We ran r²SCAN+rVV10 on AgBI$_{4}$ [P$\bar{4}$2c] and found that its mass per unit volume is 4.74 g/cm^3 and its cohesive energy (E$_{coh}$) is 2.63 eV/atom. As measured, CuInTe2 (I-42d) has a volume of 29.33 Å³/atom (diffraction). We ran HSEsol on chalcopyrite copper indium telluride and found that its V/N is 29 Å³ per atom. As measured, unstrained AuIn2 (Fm-3m) has a resistivity of 6.3 μΩ cm (273 K). When fluorite-type AuIn$_{2}$ (under uniaxial strain of +0.5% in the [001] direction) is calculated with DFT-r2SCAN, the room-temperature resistivity is 8 μΩ-cm. When TiFe$_{2}$P$_{2}$ (titanium iron phosphide) [P$\bar{3}$m1] is calculated with DFT-r2SCAN, the highest magnetic moment on any atom is 1.80 Bohr magnetons, the volume magnetization μ$_{0M}$ is 0.00 T, the modulus of the electron spin polarization P(E$_{F}$) is 0.0 % and the energy of the lowest non-ferromagnetic order relative to the ferromagnetic state is -32 meV per magnetic atom. We ran DFT-r2SCAN on YCuS$_{2}$ (yttrium copper sulfide) [P3m1] and found that its mass per unit volume is 4.44 g/cm^3 and its cohesive energy (E$_{coh}$) is 5.08 eV/atom. When NiAs-type platinum monobismuthide is calculated with DFT-r2SCAN, the mass per unit volume is 14.58 g/cm^3, the energy above the lowest-energy combination of other phases is -71 meV atom⁻¹, the cohesive energy (E$_{coh}$) is 4.26 eV/atom and the D(E$_{F}$) is 0.44 per eV per atom. When rock-salt yttrium nitride [Fm$\bar{3}$m] is calculated with PET-OMAD-S (machine-learned potential), the VRH Poisson's ratio is 0.193, the polycrystalline P-wave velocity is 7.301 km/s, the shear sound speed (polycrystalline) is 4.505 km/s and the elastic-constant Debye temperature T$_{D}$ is 609.4 K. We ran DFT-r2SCAN on RbZnAs (rubidium zinc arsenide) [P$\bar{6}$m2] and found that its V/N is 28 Å³ per atom.